γ'-MoC [P63/mmc]
functional: DFT-HSE06
mean density of states in a window of roughly ±0.2 eV centred on EF: 0.271 states/eV per atom

CaIn2Sb [P4/mmm, No. 123], at 3 GPa
functional: r2SCAN+rVV10+SOC
mean density of states in a window of roughly ±0.2 eV centred on EF: 0.397 states/eV per atom

Cr4HfNb [F-43m, No. 216], +3% biaxial strain in the (110) plane, other dimensions held
functional: DFT-PBEsol
mean density of states in a window of roughly ±0.2 eV centred on EF: 0.670 states/eV per atom
elastic strain energy: 37.11 meV per atom
mean biaxial stress (tension positive): 13.26 GPa

AuInSn [F-43m, No. 216]
functional: LAK
mean density of states in a window of roughly ±0.2 eV centred on EF: 0.329 states/eV per atom
Fermi-surface average of vF: 11.11 10⁵ m/s

Heusler FeCo2Ge [Fm-3m], -1% biaxial strain in the (110) plane
functional: DFT-r2SCAN
remark: doubtful: the average over energy may be far from the value at the Fermi level itself, and can even change the other way
mean density of states in a window of roughly ±0.2 eV centred on EF: 0.160 states/eV per atom
Fermi-surface average of vF: 9.485 10⁵ m/s
spin polarisation in the vicinity of the Fermi level: 86.02 %

C2TiV2 [Immm, No. 71]
functional: DFT-HSE06
mean density of states in a window of roughly ±0.2 eV centred on EF: 0.250 states/eV per atom

MnAu2 [I4/mmm]
functional: r2SCAN+rVV10
mean density of states in a window of roughly ±0.2 eV centred on EF: 0.305 states/eV per atom
Fermi-surface average of vF: 8.902 10⁵ m/s
spin polarisation in the vicinity of the Fermi level: -9.00 %
largest single-site spin moment (m_max): 4.193 μ_B
measured: ordered moment = 3.6 μB (powder, for Mn, 0 K, neutron diffraction)

MoIr3 [P63/mmc], -1.2% biaxial strain in the (11-20) plane
functional: DFT-r2SCAN
mean density of states in a window of roughly ±0.2 eV centred on EF: 0.562 states/eV per atom
elastic strain energy: 9.730 meV per atom
mean biaxial stress (tension positive): -9.286 GPa

AlMn [Pm-3m, No. 221], +0.8% biaxial strain in the (110) plane
functional: DFT (LDA)
mean density of states in a window of roughly ±0.2 eV centred on EF: 1.092 states/eV per atom
Fermi-surface average of vF: 2.646 10⁵ m/s
spin polarisation in the vicinity of the Fermi level: -82.52 %
largest single-site spin moment (m_max): 1.768 μ_B
elastic strain energy: 1.531 meV per atom
mean biaxial stress (tension positive): 2.498 GPa
measured: unstrained AlMn (τ, P4/mmm): ordered moment = 1.94 μB (for Mn)

NbTlZn2 [P4/mmm, No. 123]
functional: DFT-HSE06
mean density of states in a window of roughly ±0.2 eV centred on EF: 0.185 states/eV per atom
Fermi-surface average of vF: 8.818 10⁵ m/s

Ca2CuNiSn4(110) surface [Amm2, No. 38], 7.8 Å film
functional: r2SCAN+rVV10
mean density of states in a window of roughly ±0.2 eV centred on EF: 0.602 states/eV per atom

SnTe2 [R-3m, No. 166], on the lattice of TiTe2
functional: r2SCAN+rVV10
mean density of states in a window of roughly ±0.2 eV centred on EF: 0.585 states/eV per atom
Fermi-surface average of vF: 6.601 10⁵ m/s